First-principles data

ZnInGaSe2S2 in C2 by r²SCAN -> Kurtz–Perry effective second-harmonic generation coefficient dKP 21.2 pm/V, largest nonlinear optical coefficient d with fundamental and second harmonic polarised in the same direction 29.6 pm/V, Miller coefficient 0.167 pm/V
Ca2GaSbO6 in P21/c, no. 14 by HSE06 -> calculated Eg^dir 4.49 eV, bandgap calculated with spin–orbit coupling (SOC) 4.37 eV
Mg16Al13 in Cm, no. 8 by r²SCAN -> plasma energy ħω_p 4.11 eV, RMS Fermi velocity 6.26 ×10⁵ m/s, λ × ρ0 20.3 ×10⁻¹⁶ Ω m², min. plasma freq. 3.97 eV, largest principal value of ωp 4.24 eV, product of resistivity and electron mean free path along the most favourable axis 19.3 ×10⁻¹⁶ Ω m²
hexagonal-diamond Ge in P63/mmc, no. 194 by GFN1-xTB (tight binding) -> lowest zone-center optical phonon frequency (negative if imaginary) 48.75 1/cm
Hg5O4Cl2 (010) in Ibam, no. 72, terminated by half a plane of Hg, with Cl beneath, from the bulk band edges by HSE06 -> surface ionization energy 7.2 eV
cubic perovskite SrNbO3, neutral V_Sr, Sr-rich by r²SCAN -> formation energy 2.0 eV
ZrHTeBr in R3m, no. 160 by r2SCAN+rVV10 -> per-atom electron population of the occupied Zr(4d) states 2.9, centroid of the occupied Zr 4d PDOS (E_VBM = 0) -3.08 eV, per-atom electron population of the occupied H(1s) states 1.2, centroid of the occupied H 1s PDOS (E_VBM = 0) -4.94 eV, per-atom electron population of the occupied Te(5s) states 1.8, centroid of the occupied Te 5s PDOS (E_VBM = 0) -10.46 eV
Ag2O3 in Fdd2, no. 43, Li_i, in equilibrium with the phases into which the crystal would decompose by r2SCAN with HSE06 band edges -> formation energy (EF = Eg/2) 0.14 eV
W2MoSe6 in P3m1, no. 156 by r2SCAN+rVV10 -> basal-plane hole effective mass 0.89 m0, c-axis hole mass mh,c 3.8 m0
BaIn(BF4)F2 in P1, no. 1, conduction electrons by HSE06 + SOC -> Seebeck coefficient at 600 K and a carrier concentration of 1e+18 cm⁻³ -563 uV/K, Seebeck coefficient at 600 K and a carrier concentration of 1e+19 cm⁻³ -366 uV/K, Seebeck coefficient at 600 K and a carrier concentration of 1e+20 cm⁻³ -182 uV/K, Seebeck coefficient at 600 K and a carrier concentration of 1e+21 cm⁻³ -75 uV/K
Mg3Ni2Ag in P4/mmm, no. 123 by r²SCAN -> principal component of the electric field gradient at the nickel site -1.03 ×10²¹ V/m², asymmetry parameter of the electric field gradient at Ni 0.00, absolute value of eQV_zz/h at the nickel nucleus 4.02 MHz, maximum nickel nuclear quadrupole resonance (NQR) frequency 2.01 MHz, principal component of the electric field gradient at the silver site 1.48 ×10²¹ V/m², asymmetry parameter of the electric field gradient at Ag 0.00
BaGa2Ge2O8 in P21/c by r²SCAN -> elastic stiffness C11 114 GPa, elastic stiffness C12 49.8 GPa, elastic stiffness C13 60.6 GPa, elastic stiffness C22 115 GPa, elastic stiffness C23 40.7 GPa, elastic stiffness C33 72.4 GPa
Hf5Ga3 in P63/mcm, no. 193 by WC -> near-Fermi-level density of states (DOS, window half-width ≈ 0.4 eV) 0.751 states/eV per atom
Ca4Ag5Ge3 in Cm, no. 8 by r²SCAN -> nearest-neighbour Ag–Ge distance 2.62 Å, shortest Ag–Ag distance 2.75 Å, nearest-neighbour Ca–Ag distance 3.09 Å, nearest-neighbour Ca–Ge distance 3.12 Å
diopside-type CaMgGe2O6, p-type conduction by r2SCAN + SOC -> Seebeck coefficient at 300 K and a carrier concentration of 1e+18 cm⁻³ 679 uV/K, Seebeck coefficient at 300 K and a carrier concentration of 1e+19 cm⁻³ 481 uV/K, Seebeck coefficient at 300 K and a carrier concentration of 1e+20 cm⁻³ 287 uV/K, Seebeck coefficient at 300 K and a carrier concentration of 1e+21 cm⁻³ 118 uV/K
Y2MnPd3Si4 in P-4m2, no. 115 by r²SCAN -> mean Y Bader volume 15.2 Å³, mean Mn Bader volume 13.1 Å³, mean Pd Bader volume 19.2 Å³, mean Si Bader volume 17.2 Å³
Y2NiAu3 in Pmm2, no. 25 by r²SCAN -> nearest-neighbour Ni–Au distance 2.51 Å, shortest Au–Au distance 2.73 Å, nearest-neighbour Y–Ni distance 2.97 Å, nearest-neighbour Y–Au distance 3.05 Å
Ga2PAs in P3m1, no. 156 by vdW-DF3-opt1 -> mean atomic volume 21 Å³/atom
Hf3TiRh4As4 in Pm, no. 6 by optB88-vdW (remark: doubtful: it includes the strain energy of another functional's geometry) -> E_form -0.9 eV/atom
NiTe2 in P63/mmc, no. 194 by r2SCAN+rVV10 -> E_form -0.1 eV/atom [expt.: NiTe2 (P-3m1): formation enthalpy = -21 kcal/mol (298 K)]
Pd2Ga in Pnma, no. 62 by PET-MAD (a learned potential that was trained on r2SCAN), at its own relaxed structure and not DFT's -> E_form -0.7 eV/atom [expt.: formation enthalpy = -193 kJ/mol (by high-temperature direct synthesis calorimetry)]
Pb2MnTeO6 in Fm-3m by r2SCAN+U (remark: with spin-orbit coupling) -> energy above the lowest-energy combination of other phases 37 meV/atom
amorphous YTaAlOx (Y:Ta:Al = 62:32:6) by r2SCAN+rVV10 (remark: a learned potential made the glass) -> mass density (ρ) 6.363 g/cc, E 118.223 GPa, average number of nearest neighbors per cation 6.401, bond length (mean) 2.200 Å, formation energy per atom -3.574 eV/atom
CsGa3(SeO3)2F6 in P63mc, no. 186 by HSE06 -> calculated Eg^dir 7.02 eV, bandgap calculated with spin–orbit coupling (SOC) 6.95 eV
KCu2TcCl8 in P-1 by r2SCAN+rVV10 -> average electron effective mass 12.00 m0
Sc3Au2Ga3 in P-62m by r²SCAN -> bandgap calculated with spin–orbit coupling (SOC) 0.00 eV
Mn2Ga2Se5 in P-3m1, no. 164 by r2SCAN+rVV10 -> average electron effective mass 0.17 m0
KNaLiAg3P2 in R3m, no. 160 by PET-MAD-S 1.6+D3(BJ) (machine-learned potential) (remark: without LO-TO splitting) -> maximum zone-center phonon frequency (no LO-TO splitting) 354 1/cm
SrAg5(0001) [P6/mmm]/CaMg2As2(0001) [P-3m1] by r2SCAN+rVV10 (remark: this method failed a lab check: work of separation) -> work of separation W_sep 1.07 J/m^2
Ba4SnTe5 in I4/mmm by r2SCAN+rVV10 -> compression modulus 34 GPa
FeNi2InN in P4/mmm, no. 123 by r²SCAN -> shear modulus 81.1 GPa, E 212 GPa, Poisson's ratio 0.31, calculated density 8.70 g/cc, bulk modulus (K) 186 GPa, universal anisotropy index A^U 0.13
TaFe2Rh in P4/mmm, no. 123 by r²SCAN -> saturation magnetization 0.82 T, spin polarization P at the Fermi energy -92 %